olivine-type BeAl2O4: theory against experiment

Shear modulus
- calculated, LDA: 162 GPa
- calculated, PBE0: 162 GPa
- calculated, HSE06+D3: 171 GPa
- calculated, HSEsol: 167 GPa
- calculated, HSE06: 163 GPa
- calculated, PBE: 146 GPa
- calculated, BLYP: 141 GPa
- calculated, r2SCAN+D3: 167 GPa
- calculated, r²SCAN: 163 GPa
- calculated, PBEsol: 152 GPa
- calculated, r2SCAN+U: 163 GPa
- calculated, LAK: 166 GPa
- calculated, optB88-vdW: 152 GPa
- calculated, B3LYP: 156 GPa
- lab: 160 GPa (single crystal, aggregate average of measured single-crystal elastic constants)

Heat capacity at 300 K
- calculated, a learned potential, quasi-harmonic to first order, at constant pressure, without any electrons' part, on a structure that the potential relaxed and DFT didn't: 104.3 J/(K mol BeAl2O4)
- calculated, r2SCAN, quasi-harmonic to first order, at constant pressure, with the electrons' part, if any: 105.7 J/(K mol BeAl2O4)
- lab: 105.38 J/(mol K) (heat capacity, chrysoberyl, 298 K)
- lab: 25.18 cal/(mol K) (heat capacity, 298 K)

Band gap
- calculated, evGW0, on the r2SCAN structure: 10.30 eV
- calculated, revPBE: 5.99 eV
- calculated, vdW-DF2: 6.03 eV
- calculated, HSE06: 8.34 eV
- calculated, PBE0: 9.13 eV
- calculated, PBE: 6.11 eV
- calculated, LDA: 6.66 eV
- calculated, GW (G0W0 from r2SCAN): 9.98 eV
- calculated, PBEsol: 6.26 eV
- calculated, r2SCAN+D3: 7.47 eV
- calculated, B3LYP, on the r2SCAN structure: 8.83 eV
- calculated, G0W0 from HSE06, on the r2SCAN structure: 10.34 eV
- calculated, r²SCAN: 7.35 eV
- calculated, TASK, on the r2SCAN structure: 8.90 eV
- lab: 9.0 eV (single crystal, 300 K, estimate from VUV reflection and luminescence excitation spectra)